Simulation summary

Crystal, Space group, System, measured, Functional, Remark, Result
AlAsO4, Cmmm, -, "AlAsO4 (P3121): formation enthalpy = -1431.1 kJ/mol, or -2.4721 eV/atom (298.15 K)", r2SCAN, -, energy of formation -2.17 eV per atom
AcSi3N5, P2_12_12_1, -, -, r2SCAN, -, energy above hull 0.0 meV/atom; cohesive energy 6.08 eV/atom; density 5.74 g/cm³; formation energy with spin-orbit coupling -1.473 eV/atom
Ir8Pt2Be3Ga7, P4mm, -, -, r2SCAN, -, volume 13.1 Å³ per atom
WCo3Si5, I-4m2, (001) in-plane biaxial strain of +1.6%, -, r2SCAN, -, strain normal to the (001) plane -1.513 %
Ti3AlC2, P6_3/mmc, -, "shear modulus = 124 GPa (295 K, pulse-echo ultrasound), Young's modulus = 289 GPa (MAX phase), Poisson's ratio = 0.2 (295 K, pulse-echo ultrasound)", revPBE+D3, -, isotropic shear modulus 146 GPa; isotropic Young's modulus 343 GPa; isotropic Poisson's ratio 0.177; elastic constant C11 388 GPa; elastic constant C12 81.6 GPa; elastic constant C13 80.3 GPa
Rb2CrI5, Cm, -, -, r2SCAN+U+rVV10, -, hole mass (along b) 0.80 m_e; hole mass (at 3° from a) 1.1 m_e; hole mass (at 3° from the normal to the ab plane) 1.1 m_e
HfTa2As2Se, P-6m2, (10-11) surface, -, r2SCAN, -, surface energy 1.70 J/m²
LaAgOSe, P4/nmm, "neutral interstitial He atom, vs. pure elements, 32 atoms/cell", -, r2SCAN, -, defect formation energy 0.99 eV
La6Ir3Te, P2_1/m, -, -, r2SCAN, -, nearest neighbours (La–Ir) 2.78 Å; nearest neighbours (La–Te) 3.37 Å
a-Si0.67P0.2Zr0.13O2.1, -, -, -, r2SCAN+rVV10, a learned potential made the glass, electronic dielectric constant 2.42; static dielectric constant 5.03
Hg2Sn2Bi3As, C2, -, -, PBEsol, -, theoretical band gap 0.00 eV
Cu2MnTe2, F-43m, -, -, r2SCAN, -, distance to the next valence band of its spin 0.00 eV
SrCaAl, Pnma, -, -, r2SCAN, -, mean Bader charge (Sr) 1.24 e; mean Bader charge (Ca) 1.21 e; mean Bader charge (Al) -2.45 e
KTlPu2Cl8, P2/m, -, -, r2SCAN+rVV10 shifted to the HSE06 gap, -, refractive index at long wavelengths 1.81; electronic permittivity 3.29; refractive index at 589 nm 1.85; birefringence at long wavelengths 0.015; birefringence at 589 nm 0.018; Abbe number 35
ZrPd3Au2, Cmmm, -, -, r2SCAN, -, reflectance (450 nm) 54 %; reflectance (550 nm) 53 %; reflectance (633 nm) 54 %; reflectance (650 nm) 54 %
A15 Zr3Sn, -, (310) surface, -, r2SCAN, -, surface energy 1.62 J/m²